Calculated properties

optB86b-vdW run on LiBiO2 in P4mm finished: magnetic moment = 0.00 μB/atom
r2SCAN+rVV10 run on lead tetrafluoride in I4₁/a finished: magnetic moment = 0.00 μB/atom
HSE06 run on cotunnite-type thorium disulfide finished: computed least direct gap = 1.84 eV
r2SCANh run on cubic silver oxide in Pn3̄m finished: computed smallest direct gap = 0.968 eV [experimental value: band gap 1.2 eV (approximate value)]
PBEsol run on RaBa₂Mn₂O₈ (radium barium manganese oxide) in R3̄m finished: magnetic moment = 0.00 μB/atom
PBE+D3(BJ) run on gallium selenide, free-standing 2D crystal, 180°-twisted bilayer, Se-on-Ga stacking finished: binding energy of the two layers = 0.291 J/m²
r2SCAN run on CsLi₂AsS₄ in I4̄2m finished: volume = 25.4 Å³/atom
GFN1-xTB (tight binding) run on rock salt titanium carbide in Fm3̄m finished: volume = 9.8 Å³/atom [experimental value: volume 10.13 Å³/atom (diffraction)]
r2SCAN run on Ca₃AlAs₃ (calcium aluminum arsenide) in Pnma finished: density = 3.59 g/cm³, energy above competing phases = -30 meV/atom, cohesive energy = 3.90 eV/atom
r2SCAN run on MoMnP in Pnma finished: largest atomic moment = 2.31 μB, magnetisation = 0.00 T, size of the spin polarisation at Fermi level = 0.0 %, lead of parallel spins over the best other order = -78.1 meV per magnetic atom
MEAM (force field) run on rock-salt NbC in Fm-3m, +2.4% uniaxial strain along [110] (remark: without LO-TO splitting) finished: highest zone-center phonon = 549 cm-1 [experimental value: unstrained NbC (Fm-3m): zone-centre TO phonon 17 THz (zone-centre optical mode, TO and LO not distinguished)]
r2SCAN run on Ti₂Cu₂SiP in Pmc2₁ finished: magnetic moment = 0.00 μB/atom
rev-vdW-DF2 run on AlB2-type NbB2 in P6/mmm, at 4 GPa finished: computed band gap = 0.00 eV [experimental value: NbB2 (P6/mmm) at ambient pressure: band gap 0 eV (a metal, no gap)]
r2SCAN run on Al₇Si (aluminum silicide) in Fm3̄m finished: magnetic moment = 0.00 μB/atom
linear response in PBEsol run on LiAg₂Ge (lithium silver germanide) in Fm3̄m finished: electron-phonon coupling λ = 0.43
DD-r2SCANH run on CaHF in Pnma finished: excess of the least direct gap over the band gap by DD-r2SCANH = 0.33 eV
r2SCAN+rVV10 run on KZr₃AsS₄ in Pmma, wavelength: 633, thickness: 10 finished: least plasma energy over polarisations = 0.07 eV, ratio of the second-greatest to the greatest of the three principal plasma energies = 0.96, reflectance at 633 nm = 20 %, plasmonic quality −ε1/ε2 at 633 nm = 0.00, lightness L* = 55, redness a* = -4
r2SCAN+U run on nickel(III) oxide in Cc finished: largest atomic moment = 1.57 μB, magnetisation = 0.50 T, lead of parallel spins over the best other order = 12 meV per magnetic atom
PET-OMAD-S (machine-learned potential) run on rock-salt SrS in Fm-3m, +3.6% uniaxial strain along [111] finished: volume = 27.0 Å³/atom [experimental value: unstrained SrS (Fm-3m): volume 27.14 Å³/atom (diffraction)]
optB86b-vdW run on MnFeNi₂Ge₂ (manganese iron nickel germanide) in P6̄m2, m/n superlattice, m = 2, n = 2 finished: density of states within about 0.4 eV of the Fermi level = 0.834 states/eV per atom, spin polarisation near the Fermi level = -34.98 %, largest spin moment on one atom = 2.777 μB
r2SCANh run on ZrNbO₃N in P2₁ finished: magnetic moment = 0.00 μB/atom
PBEsol run on C in Fd-3m, at 3 GPa finished: bulk modulus = 462 GPa [experimental value: C (diamond, Fd-3m) at ambient pressure: bulk modulus 443 GPa]
PBE+D3(BJ) run on berndtite (tin disulfide) in P3̄m1, under biaxial strain of -2% in the (0001) plane finished: electron effective mass = 0.38 m_e
r2SCAN run on Eu-Ag-Bi compound EuAgBi in P6₃/mmc finished: formation energy = -0.68 eV/atom
r2SCAN+rVV10 run on silver iodide in P6₃/mmc finished: static dielectric constant = 16.0 [experimental value: AgI (sphalerite, F-43m): static permittivity 10]
r2SCAN linear response run on Fe3Cl8 in P1, transition: Curie finished: Curie-Weiss temperature by linear response = -228 K, magnon bandwidth by linear response = 48 meV, spin-wave stiffness by linear response = 126 meV Å²
r2SCAN+rVV10 run on alpha-manganese selenide finished: formation energy = -0.90 eV/atom [experimental value: formation enthalpy -178 kJ/mol]
PBE+D3(BJ) run on GaSbSe₂Te in R3m, free-standing 2D crystal, 2-layer-thick film finished: cleavage energy = 0.40 J/m2
Boltzmann equation in r2SCAN run on Ca₂AlTaO₆ (calcium aluminum tantalum oxide) in R3̄, temperature: 300, grain: 20 finished: mean lattice thermal conductivity at 300 K by the Boltzmann equation in r2SCAN = 2.41 W/(m K), lattice thermal conductivity in its worst direction at 300 K by the Boltzmann equation in r2SCAN = 2.34 W/(m K), ratio of the best direction's lattice thermal conductivity to the worst's at 300 K by the Boltzmann equation in r2SCAN = 1.04, mean width of the phonons, as a share of their frequency, at 300 K by the Boltzmann equation in r2SCAN = 5.6 %, share of the lattice thermal conductivity that is tunnelling between modes at 300 K by the Boltzmann equation in r2SCAN = 29 %, lattice thermal conductivity in r2SCAN at 300 K in grains of 20 nm = 2.3 W/(m K)
mBJ run on beryllium telluride in F4̄3m finished: electron effective mass = 0.41 m_e
r2SCAN run on Y-Ga compound YGa₂ in P6/mmm finished: resistivity times mean free path, ρλ (in the basal plane) = 14.00 10⁻¹⁶ Ω m², resistivity times mean free path, ρλ (along c) = 18.80 10⁻¹⁶ Ω m²
LDA run on YAlN₂ (yttrium aluminum nitride) in P3m1, under biaxial strain of +1% in the (0001) plane finished: electron effective mass = 0.26 m_e